First-principles data

r2SCAN meta-GGA predicts that hexagonal Mg-Ni-Sn compound MgNi6Sn6 (P6/mmm) has a formation energy of -0.13 eV per atom.
r2SCAN meta-GGA predicts that monoclinic AsNO (Cc) has a static dielectric constant of 7.2.
r2SCAN meta-GGA predicts that hexagonal Sc-Rh-Al-Sn compound Sc3RhAl3Sn2 (P-62m) has a field gradient Vzz (Al) of -2.64 ×10²¹ V/m², a field gradient's asymmetry (Al) of 0.21, a quadrupole coupling size (Al) of 9.37 MHz, a highest NQR line (Al) of 2.79 MHz, a field gradient Vzz (Sn) of -9.96 ×10²¹ V/m² and a field gradient's asymmetry (Sn) of 0.00.
r²SCAN + spin-orbit coupling gives electron carriers in rhombohedral lithium bismuth fluoride (LiBiF6) (R-3) a Seebeck coefficient at 300 K (doping 1e+18 per cm³) of -526 μV/K, a Seebeck coefficient at 300 K (doping 1e+19 per cm³) of -330 μV/K, a Seebeck coefficient at 300 K (doping 1e+20 per cm³) of -150 μV/K and a Seebeck coefficient at 300 K (doping 1e+21 per cm³) of -42 μV/K.
HSE06 + spin-orbit coupling gives electron carriers in monoclinic yttrium copper tin sulfide (YCuSnS3) (P21/m) a Seebeck coefficient at 900 K (doping 1e+18 per cm³) of -679 μV/K, a Seebeck coefficient at 900 K (doping 1e+19 per cm³) of -481 μV/K, a Seebeck coefficient at 900 K (doping 1e+20 per cm³) of -287 μV/K and a Seebeck coefficient at 900 K (doping 1e+21 per cm³) of -114 μV/K.
rev-vdW-DF2 predicts that trigonal Sn3TiS7Te (P3m1) (+1.2% uniaxial deformation along [11-20]) has a volume of 23.2 Å³ per atom.
BEEF-vdW predicts that Mo substituting for Ti in Ti2ZnN (P63/mmc) (1 in 16) (remark: doubtful: it includes the strain energy of another functional's geometry) has a substitution energy of 1.55 eV.
r²SCAN+rVV10 predicts that monoclinic Bi3Sb2Te2 (C2/m) has an interband ε2 (3 eV) of 19 and an interband ε2 (5 eV) of 6.0.
r2SCAN meta-GGA gives K2VPN4 (I-4) a mean Bader basin volume (K) of 18.5 Å³, a mean Bader basin volume (V) of 7.9 Å³, a mean Bader basin volume (P) of 3.5 Å³ and a mean Bader basin volume (N) of 16.9 Å³.
r2SCAN meta-GGA predicts that monoclinic barium neodymium ruthenium oxide (Ba2NdRuO6) (C2/m) has a mean phonon frequency (Ba) of 89 cm-1, a mean phonon frequency (Nd) of 155 cm-1, a mean phonon frequency (Ru) of 266 cm-1 and a mean phonon frequency (O) of 364 cm-1.
r2SCAN meta-GGA gives trigonal potassium sodium copper fluoride (KNaCuF6) (P312) a hole mass (in the ab plane) of 45 m_e and a hole mass (along c) of 26 m_e.
r²SCAN+rVV10 predicts that orthorhombic HgBr2·H2O (Cmc21) has a hole mass (along c) of 1.5 m_e, a hole mass (along a) of 1.7 m_e and a hole mass (along b) of 6.7 m_e.
r2SCAN meta-GGA predicts that tetragonal barium manganese arsenide (BaMn2As2) (I4/mmm) has a largest atomic moment of 3.94 μB, a magnetisation of 0.00 T and a lead of parallel spins over the best other order of -441 meV per magnetic atom. Experiment gives it an ordered moment of 3.88 μB (for Mn, at 10 K, by neutron diffraction, on a powder).
r2SCAN meta-GGA predicts that tetragonal La-Cu-Ga-Sn compound LaCu2GaSn (P4/nmm) has an electrons per atom (filled shells, Ga 4s) of 1.2, a band centre from the Fermi level (filled shells, Ga 4s) of -6.29 eV, an electrons per atom (filled shells, Ga 4p) of 2.3, a band centre from the Fermi level (filled shells, Ga 4p) of -2.62 eV, an electrons per atom (filled shells, Sn 5s) of 1.4 and a band centre from the Fermi level (filled shells, Sn 5s) of -7.64 eV.
DFT-LDA predicts that BaBiPS4 (C2/m) has a density of states within about 0.4 eV of the Fermi level of 0.326 states/eV per atom.
r2SCAN meta-GGA predicts that trigonal GaSiCN (P3m1) (temperature: 300) has a lattice thermal conductivity along c at 300 K by the Boltzmann equation in r2SCAN of 174.80 W/(m K).
r2SCAN meta-GGA predicts that orthorhombic vanadium molybdenum boride (V3Mo2B6) (Cmmm) has a density of 6.76 g/cm³, an energy above competing phases of 19 meV/atom, a cohesive energy of 6.41 eV/atom and a states at Fermi level of 0.50 per eV per atom.
r2SCAN meta-GGA gives the (10-11) surface of Zr9Mo4B (P63/mmc) (ending in Mo over Zr and, on the other side, ending in Zr over 2 Mo) a mean surface energy of 2.16 J/m² and a mean tensile surface stress averaged over directions of 1.8 N/m.
r2SCAN meta-GGA predicts that La2Rh3CuGe4 (P-4m2) has a permittivity at 633 nm (ε1) of -3.7 and a permittivity at 633 nm (ε2) of 10.
SOGGA11 predicts that trigonal copper zirconium phosphide (Cu2ZrP2) (P-3m1) (remark: without LO-TO splitting) has a highest zone-center phonon of 328 cm⁻¹.
r2SCAN meta-GGA gives La10Ge3Te3 (P-62m) a volume of 31.4 Å³ per atom.
HSE06 hybrid DFT gives β-Zr2N2S a volume of 14.4 Å³ per atom. Experimentally, Zr2N2S (P63/mmc) has a volume of 14.47 Å³/atom (diffraction).
r²SCAN+rVV10 predicts that an Ir (111) coating on RuO2 (101) has a work of separation of 2.37 J/m², a work of adhesion (at most twice the metal's surface energy) of 2.37 J/m², a contact angle of 101 degrees and a spacing of 1.69 Å.
r2SCAN meta-GGA gives hexagonal Sc-Mg-Sn compound ScMgSn (P63/mmc) a quadrupole coupling size (Mg) of 5.87 MHz, a highest NQR line (Mg) of 1.76 MHz, a field gradient Vzz (Sn) of 2.85 ×10²¹ V/m² and a field gradient's asymmetry (Sn) of 0.00.
r²SCAN+rVV10 with HSE06 band edges predicts that P41212 SiO2(101) on Fm-3m CaF2(111) has a valence offset (film less substrate) of 0.561 eV and a conduction offset (film less substrate) of -1.38 eV.
r2SCAN meta-GGA gives tetragonal Sr-La-Pd-Sn compound Sr2LaPd4Sn3 (P-4m2) a mean Bader basin volume (Sr) of 20.6 Å³, a mean Bader basin volume (La) of 23.5 Å³, a mean Bader basin volume (Pd) of 26.1 Å³ and a mean Bader basin volume (Sn) of 26.7 Å³.
r²SCAN+rVV10 predicts that monoclinic tin oxide (Sn2O3) (C2/m) has a formation energy of -1.64 eV per atom.
r²SCAN+rVV10 predicts that the (100) surface plane of orthorhombic strontium zinc tin selenide (SrZnSnSe4) (Fdd2) has a surface energy of 0.59 J/m².
r2SCAN meta-GGA gives orthorhombic Mg-Zr-Bi compound Mg6ZrBi (Amm2) a states at the Fermi level per eV per atom of its element (Zr 4d) of 1.40, a states at the Fermi level per eV per atom of its element (Bi 6s) of 0.017 and a states at the Fermi level per eV per atom of its element (Bi 6p) of 0.30.
r2SCAN meta-GGA predicts that tetragonal Hf-Mn-Rh compound Hf5MnRh4 (P4/mmm) has a states at Fermi level with spin-orbit coupling of 0.58 per eV per atom and a cohesive energy with spin-orbit coupling of 6.18 eV/atom.
r2SCAN meta-GGA predicts that tetragonal strontium calcium copper oxide (SrCaCu2O4) (I4/mmm) has an elastic constant (C11) of 344 GPa, an elastic constant (C12) of 95.0 GPa, an elastic constant (C13) of 42.7 GPa, an elastic constant (C33) of 186 GPa, an elastic constant (C44) of 49.4 GPa and an elastic constant (C66) of 75.5 GPa.
r²SCAN with HSE06 band edges gives a selenium substitutional on arsenic (Se(As)) in cubic BAs (in the growth regime where the defect forms most readily) (remark: further charges may be stable) a formation energy with Fermi level in mid gap of 1.62 eV.